formula & symmetry & system & method & Mn²⁺ photoluminescence (PL) energy [eV] \\
\hline
BaCdAlF$_7$ & P2/c & ion: Mn2+ & a hybrid's calculation of manganese's light (HSE06 ΔSCF on r2SCAN+U's structure, scaled to measurement) & 2.34 \\
Ca2SnO4 & Pbam & - & a hybrid's calculation of manganese's light (HSE06 ΔSCF on r2SCAN+U's structure, scaled to measurement) & 1.766 \\